First-principles data

PBEsol gives hexagonal MoN (No. 194) a phonon-limited resistivity at 300 K along the best direction of 11.57 μΩ cm, a ratio of the highest to the lowest resistivity by direction of 3.82, a phonon-limited resistivity at 77 K by Ziman's formula of 1.40 μΩ cm, a rise of the phonon-limited resistivity with temperature at 300 K of 0.43 % per K, a Drude lifetime of the electrons at 300 K of 6.9 fs and a plasma energy in PBEsol of 6.82 eV. WC predicts that tetragonal Li₂CAs₂ (No. 139) has a lowest optical phonon at the zone centre (negative if imaginary) of 44.18 cm⁻¹. HSE06 gives ilmenite CdTiO₃ a calculated band gap of 4.65 eV. Experimentally, CdTiO3 (R-3) has a band gap of 4.03 eV (film, 174.85 nm, UV-Vis transmission). PBEsol gives cubic AuGa₂ (No. 225) (at 5 GPa) a lowest optical phonon at the zone centre (negative if imaginary) of 158.1 cm⁻¹, an electron-phonon coupling constant λ of 0.475 and an electrons' mean free path at 300 K of 13.18 nm. In experiments on AuGa2 (fluorite, Fm-3m) at ambient pressure, the electron–phonon coupling constant is 0.442 (single crystal, by McMillan's formula, from measured Tc, assuming mu* = 0.1).